Benchmark for ReO3-type UO3

Band gap. Calculations give 1.64 eV with LDA, 1.68 eV with MGGAC, 1.84 eV with r²SCAN+D4, 3.24 eV with HSE06, 1.84 eV with r²SCAN+rVV10, 1.90 eV with LAK, 4.01 eV with HISS, 2.83 eV with r²SCANh, 2.58 eV with DD-r²SCANH with spin-orbit coupling, 2.24 eV with PBEsol+U, 1.65 eV with PBEsol, 3.56 eV with DD-r²SCANH, 2.13 eV with r²SCAN+U and 1.84 eV with r2SCAN. Experiment gives 2.17 eV (experimental value quoted from Idriss).

Volume. Calculations give 18.3 Å³/atom with MACE-MPA-0 (machine-learned potential), 17.65 Å³/atom with r²SCAN+rVV10, 18.03 Å³/atom with SevenNet-0 (machine-learned potential), 17.39 Å³/atom with LDA+U, 17.99 Å³/atom with GAM, 17.51 Å³/atom with r²SCANh, 17.69 Å³/atom with the learned potential PET-OMATPES, at its own relaxed structure and not DFT's, 17.67 Å³/atom with r²SCAN+D4, 17.34 Å³/atom with HSE06, 17.74 Å³/atom with r2SCAN, 17.59 Å³/atom with PBEsol, 17.76 Å³/atom with r²SCAN+U and 17.28 Å³/atom with LDA. Experiment gives 17.82 Å³/atom (diffraction) and 18.06 Å³/atom (diffraction).